DFT results

At the DFT-r2SCAN level, Ca2MnN3 [C2/c] shows a √⟨u_a²⟩ of N at 298 K of 0.106 Å, an rms displacement u_rms of N along [010] at T = 298 K of 0.097 Å and a root-mean-square displacement of nitrogen along the c axis at 298 K of 0.086 Å.

At the r2SCAN+rVV10 level, BaP4Te2 [Pnma] shows an elastic modulus c44 of 19.1 GPa, an elastic modulus c55 of 11.3 GPa and an elastic modulus c66 of 23.8 GPa.

At the HLE17 level, Ni2SiO4 (nickel(II) orthosilicate) [Fd-3m] (at a pressure of 20 GPa) shows a computed band-gap energy of 2.04 eV.

According to MACE-MPA-0 (machine-learned potential), Li2NaTaS4 [P-42m] (biaxial ε_∥ = +4.5%, (001) plane) has a strain energy per atom of 14.11 meV per atom and a mean in-plane normal stress in the tension-positive convention of 1.516 GPa.

According to r2SCAN+rVV10, Bi3ScS6 [P21/m] has a Bi 6s orbital occupancy per atom of 1.9, a DOS-weighted average of E − E_VBM over occupied Bi 6s states of -10.32 eV, a Bi 6p orbital occupancy per atom of 2.2, a Sc 3d orbital occupancy per atom of 1.5, a S 3p orbital occupancy per atom of 4.7 and a DOS-weighted average of E − E_VBM over occupied S 3p states of -2.64 eV.

At the TPSSh level, perovskite strontium germanate (at a pressure of 10 GPa) shows a computed E_g (direct) of 2.879 eV. Experimentally, SrGeO3 (cubic perovskite, Pm-3m) at ambient pressure has a smallest direct gap of 3.5 eV.

At the DFT-HSE06 level, C14H16CdCl4N2 [P21/c] shows a computed minimum direct energy gap of 3.43 eV and a computed E_gap with SO coupling of 3.39 eV.

According to DFT-r2SCAN, Mg2In5Ga [Cmcm] has a real permittivity ε′ at 633 nm of -39 and an optical dielectric constant (imaginary part, 633 nm) of 22.